DFT results

SrAu2Ag2 intermetallic (I4/mmm), copper-on-silver substitution, site fraction 1/10
functional: r²SCAN+SOC
density of electronic states g(E) within roughly 0.4 eV on either side of the Fermi level: 0.327 states/eV per atom

NbRhPtPd (I-4m2), Ir substituting for Rh, 20% Ir
functional: r2SCAN meta-GGA
density of electronic states g(E) within roughly 0.4 eV on either side of the Fermi level: 0.622 states/eV per atom

Ta4Ni3PtB4 (tantalum nickel platinum boride) (Pm), (102)-oriented surface, spin-paired calculation
functional: r2SCAN meta-GGA
surface energy per unit area: 3.39 J/m2

Ca4MnFe3Si10O30 (P1)
functional: HSE06 hybrid DFT
maximum absolute local magnetic moment on Fe (atomic-sphere integration): 3.99 μB
maximum absolute local magnetic moment on Mn (atomic-sphere integration): 3.29 μB
maximum absolute local magnetic moment on O (atomic-sphere integration): 0.13 μB

Cu2MgSiSe2S2 (Fmm2), valence-band holes
functional: r²SCAN + spin-orbit coupling
largest ratio of power factor to scattering time at 300 K: 23 ×10¹⁰ W/(m K² s)
largest ratio of power factor to scattering time at 600 K: 53 ×10¹⁰ W/(m K² s)
largest ratio of power factor to scattering time at 900 K: 70 ×10¹⁰ W/(m K² s)

TiVO4(OH) (P21/c), (001)-oriented surface
functional: r²SCAN+U+rVV10
surface energy per unit area: 0.83 J/m2

Sr3(AsO4)2 (R-3m)
functional: HSE06 hybrid DFT
computed electronic band gap: 6.15 eV

LiYbAlF6 (lithium ytterbium aluminum fluoride) (P-31c)
functional: HSE06 hybrid DFT
computed E_gap with SO coupling: 2.29 eV
computed minimum direct band gap with spin-orbit coupling: 2.29 eV

Li6AsBi (P-6m2)
functional: PET-OMat-S (machine-learned potential)
second-order elastic constant C44: 16.45 GPa
isotropic Poisson ratio (VRH): 0.175
longitudinal wave velocity of the polycrystalline aggregate: 4.085 km s⁻¹
transverse sound velocity vt of the polycrystalline aggregate: 2.565 km s⁻¹
Debye characteristic temperature from elastic data: 317.1 K

C20H20Cl14Hg3N4 (P-1)
functional: r²SCAN+rVV10
energy above the hull (EAH): 191 meV atom⁻¹
cohesion energy: 4.24 eV per atom
crystallographic density Dx: 2.68 g/cm³
formation energy with SOC: -0.295 eV per atom

NiPt5Cu4 intermetallic (P4/mmm)
functional: r2SCAN meta-GGA
volume per atom: 13.4 Å³/atom

L12 niobium trialuminide
functional: RPA@r²SCAN
ΔEf: -0.28 eV per atom
measured: NbAl3 (I4/mmm): formation enthalpy = -28.4 kcal/mol (298 K)

KTaB2O6 (Pmn21)
functional: r2SCAN meta-GGA
energy above the hull (EAH): 13 meV atom⁻¹
cohesion energy: 6.59 eV per atom
crystallographic density Dx: 4.16 g/cm³
formation energy with SOC: -2.770 eV per atom

hexagonal Mo2GaC(0001)/cubic MnS(100) interface
functional: r²SCAN+rVV10
shortest film–substrate distance: 2.52 Å
dipole potential step across the interface: 1.33 eV

RbPt(SO4)2 (P-1), at 300 K
functional: r2SCAN meta-GGA
median mean free path of heat carriers: 6.1 nm
median heat-carrier speed: 1.7 km s⁻¹
median τ of heat-carrying phonons: 3.8 ps

ordered CaS0.8Se0.2 (I4/mmm)
functional: GGA-PBEsol
computed electronic band gap: 2.03 eV

K6O2Te (P-31m), keeping the K6O2Se lattice
functional: MVS
computed Eg^dir: 1.604 eV

SiC2N6H12F6 (C2/m)
functional: r²SCAN+rVV10
1D u_rms(Si) at 0 K: 0.052 Å
1D u_rms(C) at 0 K: 0.065 Å
1D u_rms(N) at 0 K: 0.079 Å
1D u_rms(H) at 0 K: 0.143 Å
1D u_rms(F) at 0 K: 0.072 Å

defect stannite zinc indium selenide (I-42m)
functional: r²SCAN+rVV10 shifted to the HSE06 gap
computed offset of the absorption onset above the band gap: 0.05 eV
optical absorption edge at 10 μm⁻¹ (direct transitions only): 3.02 eV
direct absorption coefficient at 589 nm: 2.8 per μm
ideal solar conversion efficiency of a 0.5 micron thick PV cell without phonon-assisted absorption: 24.5 %

SrSnOTe (Pnma), 600 K
functional: r²SCAN+rVV10
median mean free path of heat carriers: 6.1 nm
median heat-carrier speed: 1.9 km s⁻¹
median τ of heat-carrying phonons: 3.2 ps

BiScO3 (C2/c)
functional: r²SCAN + spin-orbit coupling
spin splitting of the valence band: 0.00 meV
VB spin-splitting coefficient α: 0.00 eV Å
spin-orbit-induced spin splitting in the conduction band: 0.00 meV
spin-splitting parameter α of the conduction band: 0.00 eV Å

Y5LiIn4 intermetallic (P4/mmm), at a pressure of 3 GPa
functional: GGA-PBEsol
volume per atom: 24.0 Å³/atom

V2Sn intermetallic (I4/mmm), +1% (100) biaxial strain
functional: r2SCAN meta-GGA
minimum optical phonon frequency ω_min at the Γ point (imaginary modes negative): 174.6 cm-1

Ti3Co5B2 (titanium cobalt boride) (P4/mbm)
functional: r2SCAN meta-GGA
TCW: 170 K

VRu, (110) film, about 13 Å thick, with Co for the outermost Ru
functional: GGA-PBEsol
density of electronic states g(E) within roughly 0.2 eV on either side of the Fermi level: 1.437 states/eV per atom
spin polarisation of the electronic states near the Fermi level: 28.74 %
largest on-site spin moment: 0.987 μB

AgGeNbO5 (C2/c)
functional: r2SCAN meta-GGA
ΔEf: -1.97 eV per atom

4H-silicon carbide, interstitial titanium atom
functional: DD-RSH-CAM
zero-phonon transition energy for hole capture by the q = +1 defect: 2.08 eV
lattice reorganization energy λ (h⁺ capture, initial q = +1): 0.33 eV
average phonon energy ⟨ħω⟩ for hole trapping at a defect of charge +1: 92 meV
peak photon energy emitted if hole capture by the +1 charge state is radiative: 1.75 eV

Zr15N16 (zirconium nitride) (P-1), interstitial gallium atom
functional: r2SCAN meta-GGA
single-atom gallium binding energy in the host: -1.63 eV
relaxation volume of one Ga interstitial: -0.3 Å3
change in total cell magnetisation on addition of one gallium atom: 0.00 μB

CaZn2N2 (calcium zinc nitride) (P-3m1), at the r2SCAN geometry
functional: HSE06 hybrid DFT
computed electronic band gap: 1.89 eV
measured: band gap = 1.9 eV (crystalline CaZn2N2, powder, 300 K, optical absorption)

HgBeS2 (mercury beryllium sulfide) (Pna21), beryllium self-interstitial, growth conditions giving the lowest defect formation energy
functional: r²SCAN with HSE06 band edges
defect formation energy at the valence band maximum (q = +2): -0.51 eV
defect formation energy at the valence band maximum (q = 0): 3.36 eV

EuPS3 (P21/c)
functional: r2SCAN meta-GGA
spin splitting between the valence band edges: 2.50 eV
fully spin-polarised energy range at the bottom of the conduction band: 0.11 eV

AlVO3 (aluminum vanadium oxide) (R-3)
functional: HSE06 hybrid DFT
max. atomic moment: 1.50 μB
magnetization: 0.00 T
magnetic energy difference ΔE = E_other − EFM (lowest-energy other order): -34 meV per magnetic atom